Measured properties

When Fe3Al2Si3O12 (almandite (garnet), Ia-3d, Z = 8, 296 K, X-ray diffraction) is measured, the unit-cell volume is 1534 Å³, or 9.59 Å³ per atom.
Researchers measured NbO2 (rutile type, P42/mnm, 6 atoms per cell, powder) and found that its unit-cell volume is 70.04 Å³, or 11.67 Å³ per atom.
When ZnTe (F-43m, Z = 4, bulk) is measured, the unit-cell volume is 227 Å³, or 28.37 Å³ per atom.
Researchers measured N2H12NiC6O6 (P21, 54 atoms per cell, 293 K, diffraction) and found that its unit-cell volume is 468.4 Å³, or 8.67 Å³ per atom.
When TlBiTe2 (R-3m, hexagonal axes, 12 atoms per cell, X-ray diffraction) is measured, the unit-cell volume is 410.2 Å³, or 34.18 Å³ per atom.
When Nb3Ge (A15, Pm-3n, 8 atoms per cell, unirradiated, as-deposited, partially disordered) is measured, the unit-cell volume is 136 Å³, or 16.99 Å³ per atom.
When SnRh (P213, 8 atoms per cell, diffraction) is measured, the unit-cell volume is 135.2 Å³, or 16.90 Å³ per atom.
When KAlF4 (P21/m, Z = 4, diffraction) is measured, the unit-cell volume is 325.8 Å³, or 13.58 Å³ per atom.